{"compound": "LiV3O4", "space_group": "R-3m", "method": "r2SCAN meta-GGA", "volume [Å³/atom]": 9.4}
{"compound": "BaCuBSe3", "space_group": "C2/m", "system": "at 6 GPa", "method": "DFT (PBEsol)", "volume [Å³/atom]": 20.5}
{"compound": "MgNiBr4", "space_group": "R-3m", "method": "r2SCAN+U+rVV10", "volume [Å³/atom]": 25.0}
{"compound": "V6Fe5Ru", "space_group": "Immm", "method": "r2SCAN meta-GGA", "volume [Å³/atom]": 12.7}
{"compound": "Ba2YO3Br", "space_group": "P4/nmm", "method": "r2SCAN meta-GGA", "volume [Å³/atom]": 21.3}
{"compound": "Hf2Ta2N5", "space_group": "C2/m", "method": "r2SCAN meta-GGA", "volume [Å³/atom]": 11.8}
{"compound": "LaSc2Ga3", "space_group": "P4/mmm", "system": "-1.6% biaxial strain in the (001) plane", "method": "HISS", "volume [Å³/atom]": 20.8}
{"compound": "C11H17NO4", "space_group": "Cc", "method": "r2SCAN+rVV10", "volume [Å³/atom]": 8.7}
{"compound": "Zr5CdPb3", "space_group": "P63/mcm", "system": "+1% biaxial strain in the (0001) plane", "method": "MACE-MPA-0 (machine-learned potential)", "volume [Å³/atom]": 23.4}
{"compound": "Zr4C2PSe", "space_group": "P-6m2", "method": "r2SCAN meta-GGA", "volume [Å³/atom]": 16.2}
{"compound": "Na6FeBr2Cl6", "space_group": "Fm-3m", "method": "r2SCAN+U+rVV10", "volume [Å³/atom]": 23.9}
{"compound": "NaBeAs", "space_group": "P-6m2", "method": "DFT (PBEsol)", "volume [Å³/atom]": 18.9, "observed": "NaBeAs (P63/mmc): volume 18.85 Å³/atom (diffraction)"}
{"compound": "C28H37N3O9", "space_group": "P1", "method": "r2SCAN+rVV10", "volume [Å³/atom]": 8.2}
{"compound": "TcRu", "space_group": "P-6m2", "method": "r2SCAN meta-GGA", "volume [Å³/atom]": 13.8}
{"compound": "Ba2MoWO6", "space_group": "Fm-3m", "method": "PET-OMat-S (machine-learned potential)", "volume [Å³/atom]": 14.6}
{"compound": "Lu3As2Se", "space_group": "Immm", "method": "r2SCAN+rVV10", "volume [Å³/atom]": 22.3}
{"compound": "Tl3MnPu2Te6", "space_group": "C2/m", "method": "r2SCAN+rVV10", "volume [Å³/atom]": 33.2}
{"compound": "KTlB2Br8", "space_group": "R-3", "method": "r2SCAN+rVV10", "volume [Å³/atom]": 29.5}
{"compound": "Ag13Al2", "space_group": "P-1", "method": "r2SCAN meta-GGA", "volume [Å³/atom]": 17.0}
{"compound": "Ba3MgTe4", "space_group": "Pm-3m", "method": "DFT (PBEsol)", "volume [Å³/atom]": 38.9}
{"compound": "Sr2BiCl", "space_group": "R-3m", "method": "optB88-vdW", "volume [Å³/atom]": 34.9}
{"compound": "CsCl-type CoSi", "system": "uniaxial [111] strain of -1%", "method": "DFT (PBEsol)", "volume [Å³/atom]": 10.4}
{"compound": "AgMgF3", "space_group": "Pnma", "method": "r2SCAN+rVV10", "volume [Å³/atom]": 11.7}
{"compound": "CoNi5Al2", "space_group": "I4/mmm", "method": "r2SCAN+rVV10", "volume [Å³/atom]": 11.0}
{"compound": "La5Ni2Ga3", "space_group": "Cmcm", "method": "r2SCAN meta-GGA", "volume [Å³/atom]": 24.9}
{"compound": "antiperovskite La3CSn", "method": "MS1", "volume [Å³/atom]": 28.1}
{"compound": "TiWFe4", "space_group": "F-43m", "method": "r2SCAN meta-GGA", "volume [Å³/atom]": 12.9}
{"compound": "Rb2Ag2BaCl6", "space_group": "C2/m", "method": "r2SCAN+rVV10", "volume [Å³/atom]": 32.2}
{"compound": "Cs2Te5", "space_group": "C2/m", "method": "DFT (PBEsol)", "volume [Å³/atom]": 40.2}
{"compound": "Gd3CoNi", "space_group": "C2/m", "method": "r2SCAN meta-GGA", "volume [Å³/atom]": 23.3, "observed": "volume 23.03 Å³/atom (296 K, diffraction)"}
{"compound": "Ti2Cu6B", "space_group": "Fm-3m", "method": "r2SCAN meta-GGA", "volume [Å³/atom]": 12.3}
{"compound": "VO2(R)", "system": "uniaxial [110] strain of -1.2%", "method": "SevenNet-l3i5 (machine-learned potential)", "remark": "doubtful: it relaxed to a cell whose proportions differ from the given one's by over 8%", "volume [Å³/atom]": 10.2, "observed": "unstrained VO2 (P42/mnm): volume 9.77 Å³/atom (diffraction)"}